- ScAs (rock-salt, Fm-3m, Z = 4): conventional cell volume (measured) 165.5 Å³, or 20.68 Å³ per atom
- Ta (bcc, Im-3m, 2 atoms per cell, 298 K): conventional cell volume (measured) 35.61 Å³, or 17.81 Å³ per atom
- BaSc2O4 (C2/c, Z = 12, diffraction): conventional cell volume (measured) 1181 Å³, or 14.05 Å³ per atom
- Tl2C4O2N2H2S (P21/c, Z = 4, 300 K, diffraction): conventional cell volume (measured) 741.3 Å³, or 14.26 Å³ per atom